[r²SCAN] Ba2YCu4O8 (Cmmm, orthorhombic): volume = 13 Å³ per atom [experimental value: volume 13.49 Å³/atom (295 K, diffraction)]
[ensemble Monte Carlo (on r2SCAN's valleys corrected by HSE06)] MgInAlS4 (R3m, rhombohedral), bands: hse06, direction: fastest, kelvin: 300, field: 100, length: 50: mean velocity of electrons over their first 50 nm at 100 kV/cm = 1.32 10⁷ cm/s, electron mobility along the field by Monte Carlo = 220 cm²/(V s)
[r2SCAN+rVV10] silicon aluminum oxynitride glass (Al/(Si+Al) = 0.31, N/(N+O) = 0.37) (remark: a learned potential made the glass): density = 2.820 g/cm³, Young's modulus = 151.235 GPa, mean coordination of the cations = 4.069, mean bond length = 1.727 Å, formation energy = -2.244 eV/atom
[r2SCAN+rVV10] AgInI2 (C2/m): electron density of states mass = 0.49 m_e, effective density of conduction states at 300 K = 8.5e+18 per cm³, distance to the next conduction band = 0.09 eV, hole mass = 0.51 m_e, hole density of states mass = 0.50 m_e, effective density of valence states at 300 K = 8.9e+18 per cm³
[r²SCAN] Dy2Si2O7 (P-1, triclinic): bulk over shear modulus = 2.53, longitudinal sound speed = 5.87 km/s, transverse sound speed = 2.99 km/s, mean sound speed = 3.35 km/s, Debye temperature = 437 K, minimum lattice thermal conductivity = 1.3 W/(m K)
[r2SCAN+rVV10 and r2SCAN] La3Au3Bi4 (I-43d, cubic): electron Frohlich coupling = 0.081, electron polaron binding = 1.0 meV, electron polaron mass = 0.19 m_e, hole Frohlich coupling = 0.171, hole polaron binding = 2.2 meV, hole polaron mass = 1.1 m_e
[r²SCAN] Li2B4O7 (I41cd), at 600 K: median free path (heat carriers) = 7.0 nm, median speed (heat carriers) = 3.5 km/s, median lifetime (heat carriers) = 2.0 ps
[r²SCAN] YAl2Sn2 (Cmcm, orthorhombic): states at Fermi level with spin-orbit coupling = 0.42 per eV per atom
[r²SCAN] V5WRu4 (P4/mmm, tetragonal): interband ε2 (0.5 eV) = 75, interband ε2 (0.75 eV) = 43, interband ε2 (1 eV) = 41, interband ε2 (1.25 eV) = 42, interband ε2 (1.5 eV) = 36, interband ε2 (2 eV) = 34
[r2SCAN+rVV10] LiIn4Al3As6Te2 (P-4, tetragonal): net moment = 0.0 μB per atom
[r2SCAN+rVV10] CsAgBaCl4 (P2_1/m, monoclinic): electron mass (at 7° from the normal to the bc plane) = 0.52 m_e, electron mass (across that direction) = 0.48 m_e
[r²SCAN] Rb3Li2F6 (Fmmm, orthorhombic): nearest neighbours (Li–F) = 1.86 Å, nearest neighbours (Rb–F) = 2.72 Å
[PET-MAD-S 1.6 (machine-learned potential)] C15 TiCo2 (Fd-3m, cubic), +1.8% shear deformation between [001] and [110]: lowest optical phonon at the zone centre (negative if imaginary) = 35.42 cm⁻¹
[HSE06] Ba3In2O5Cl2 (I4/mmm, tetragonal): calculated band gap = 2.9 eV
[r2SCAN+rVV10] Bi2MoO6 (100) with a Ga2AsP (112) [zincblende (110)] overlayer: work of separation = 0.951 J/m², shortest distance across = 1.93 Å, interface dipole = 0.176 eV
[r2SCAN+rVV10] BiIn3S4 (Cc, monoclinic): mean Bader charge (Bi) = 0.49 e, mean Bader charge (In) = 1.10 e, mean Bader charge (S) = -0.95 e
[r2SCAN+U] CsNiNbO2F4 (C2): mean Bader basin volume (Cs) = 38.1 Å³, mean Bader basin volume (Ni) = 8.8 Å³, mean Bader basin volume (Nb) = 9.0 Å³, mean Bader basin volume (O) = 15.6 Å³, mean Bader basin volume (F) = 14.4 Å³
[HSE06] Rb2TbScTe4 (P2/m, monoclinic), point defect N_Te, on the 2m position with fractional coordinates 0.24, 0, 0.7 (remark: 4f levels left out): transition level above valence band (0/-1) = 0.04 eV, transition level below conduction band (0/-1) = 1.68 eV
[PBEsol] ZrPtGa (P63/mmc): lowest optical phonon at the zone centre (negative if imaginary) = 59.68 cm⁻¹
[r²SCAN] Ni5PtAl2 (I4/mmm, tetragonal): lattice constant a = 5.068 Å, lattice constant c = 7.298 Å, density = 9.613 g/cm³, mean distance to the nearest neighbour = 2.534 Å
[an optimally tuned hybrid (PBE-based, with a spin-orbit correction)] Zn3Ta2O8 (C2/c): calculated excess of the least direct gap over the band gap, by the optimally tuned hybrid = 0.00 eV
[r2SCAN+rVV10] Ag2Bi2Al2S3Cl8 (P-62c, hexagonal): calculated band gap = 2.1 eV [experimental value: band gap 2.2 eV (powder, diffuse reflectance)]
[r2SCAN+rVV10 with HSE06 band edges] I-42d CuAlTe2(110) on I-42d AgInSe2(110) (remark: not checked against measurements): valence offset (film less substrate) = 0.48 eV, conduction offset (film less substrate) = 1.71 eV
[r²SCAN] SrPt3Ga4 (P4/mmm, tetragonal): electrons per atom (filled shells, Pt 5d) = 9.1, band centre from the Fermi level (filled shells, Pt 5d) = -3.65 eV, electrons per atom (filled shells, Ga 4s) = 1.2, band centre from the Fermi level (filled shells, Ga 4s) = -6.73 eV, electrons per atom (filled shells, Ga 4p) = 2.1, band centre from the Fermi level (filled shells, Ga 4p) = -3.83 eV
[r²SCAN] (331) MgPd2Sn surface (Fm-3m, cubic): work function = 4.0 eV
[PBEsol] L21 NbCo2Al, +4.5% shear deformation between [001] and [110]: lowest optical phonon at the zone centre (negative if imaginary) = 198.7 cm⁻¹
[PBEsol] LaNi4Sn (Cmmm, orthorhombic): lowest optical phonon at the zone centre (negative if imaginary) = 92.08 cm⁻¹
[r2SCAN+SOC] BaYAgTe3 (C2/m, monoclinic): valence spin splitting = 0.00 meV, valence spin splitting coefficient α = 0.00 eV Å, conduction spin splitting = 0.00 meV, conduction spin splitting coefficient α = 0.00 eV Å
[r²SCAN] ordered MgS0.25Te0.75 (R3m, rhombohedral): volume = 31 Å³ per atom
[WC] D019 WIr3 (P6_3/mmc, hexagonal): density of states within about 0.4 eV of the Fermi level = 0.568 states/eV per atom
[r2SCAN+rVV10 with HSE06 band edges] TiNBr/In2Se3-tet bilayer (remark: unreliable, as it has next to no gap; this method failed a lab check: barrier for holes): hole barrier from the lower sheet into the upper = 1.150 eV
[r2SCAN+rVV10] Cd3SeS2 (Fdd2), (132) surface, ending in Cd3SeS2 over Cd3SeS2, from the bulk band edges: surface electron affinity = 4.9 eV